- Ta₂RhIrSn₂ (Pm, no. 6): r²SCAN bulk modulus 189 GPa
- HoBi₂O₄I (P4/mmm, no. 123): r²SCAN bulk modulus 74 GPa
- MgYPd₂ (Fm3̄m, no. 225): PET-OMAD-S (machine-learned potential) bulk modulus 94 GPa
- Hf2NiRuSb2 (I-42d): r²SCAN bulk modulus 148 GPa
- Ba2MgCaSe4 (P2/m): PBEsol bulk modulus 47 GPa
- Ti₂IrPdCu₂In₂ (P4̄m2, no. 115): r²SCAN bulk modulus 158 GPa
- Zr₃₅Te (P6̄m2, no. 187): r²SCAN bulk modulus 95 GPa
- Dy2O3 (Pnma): r²SCAN bulk modulus 164 GPa [measured: Dy2O3 (Ia-3): bulk modulus 150.6 GPa (polycrystal, sonic resonance)]
- Mo₂O₃ (R3̄c, no. 167): r²SCAN bulk modulus 294 GPa
- Cr₂FeAl (F4̄3m, no. 216): SevenNet-0 (machine-learned potential) bulk modulus 160 GPa
- Rh₃PtBi₄ (P2/m, no. 10): r²SCAN bulk modulus 123 GPa
- Ca₇Si₂Bi₂ (R3̄m, no. 166): r²SCAN bulk modulus 35 GPa
- TiCuSiAs (P4/nmm, no. 129): r²SCAN bulk modulus 131 GPa
- c-BN: LAK bulk modulus 380 GPa [measured: bulk modulus 370 GPa (cubic)]
- La9C56 (C2/m): PBEsol bulk modulus 116 GPa
- SrCaV(PO₄)₂ (P1̄, no. 2): r²SCAN+U bulk modulus 81 GPa